Computed values

Compound, Symmetry, System, Functional, Remark, Maximum zone-center phonon frequency (no LO-TO splitting) [1/cm], observed
chalcopyrite ZnGeSb₂, -, -, PET-OMAD-S (machine-learned potential), without LO-TO splitting, 221, -
AsTeCl, P3m1, -, r2SCAN+rVV10, without LO-TO splitting, 246, -
HfSn₂S₄Se₂, P3̄m1, -, r2SCAN+D3(BJ), without LO-TO splitting, 340, -
NiInSn, I4/mmm, keeping the NiAuSn lattice, MACE-MPA-0 (machine-learned potential), without LO-TO splitting, 217, -
Ta2TiSi3C6, P3m1, +3.6% shear strain between [0001] and [11-20], DFT (r2SCAN), without LO-TO splitting, 787, -
chalcopyrite ZnGeAs₂, -, -, hybrid DFT (HSE06), without LO-TO splitting, 279, highest zone-centre phonon 276 cm⁻¹ (room-temperature micro-Raman)
CuHg₂InSe₄, Cm, -, DFT (r2SCAN), without LO-TO splitting, 202, -
Ga₄NP₃, R3m, -, DFT-PBEsol, without LO-TO splitting, 575, -
CrIrNi, P2₁/m, -, PET-OMat-S (machine-learned potential), without LO-TO splitting, 281, -
LuAlO3, R-3c, -, DFT (r2SCAN), has imaginary modes; without LO-TO splitting, 781, -
DyAgSn, P6₃mc, -, DFT (r2SCAN), without LO-TO splitting, 164, -
ZnCoAl4O8, F-43m, -, r2SCAN+U, without LO-TO splitting, 786, -
In₅NP₄, R3m, +3% axial strain in the [0001] direction, SevenNet-0 (machine-learned potential), without LO-TO splitting, 429, -
Ge₂STe₃, Cm, "biaxial ε∥ = -0.8%, (001) plane", r2SCAN+D3(BJ), without LO-TO splitting, 384, -
ZnMoO4, C2/m, -, DFT (r2SCAN), without LO-TO splitting, 977, "ZnMoO4 (P2/c): highest zone-centre phonon 878 cm⁻¹ (powder, FT-Raman)"
Cu4InSn, F-43m, -, DFT-PBEsol, without LO-TO splitting, 285, -
SnS, P63mc, on the lattice of SnSe, rVV10, without LO-TO splitting, 248, -
YAlO₃ perovskite, -, "biaxial ε∥ = -1.6%, (001) plane", DFT-PBEsol, without LO-TO splitting, 744, -
KLuW2O8, C2/c, -, "PET-OMat, harmonic, on a structure that the potential relaxed and DFT didn't", without LO-TO splitting, 890, -
ScIn3AlN5, Imm2, -, MACE-MPA-0 (machine-learned potential), without LO-TO splitting, 634, -
Be₄CdSSe₄, Imm2, -, DFT-PBEsol, without LO-TO splitting, 561, -
SrAgSb, P63/mmc, -, r2SCAN+rVV10, without LO-TO splitting, 162, -
FeNi3Al4, P4/mmm, -, SOGGA, without LO-TO splitting, 375, -
TiP₂S₈, P4̄n2, -, r2SCAN+rVV10, without LO-TO splitting, 656, -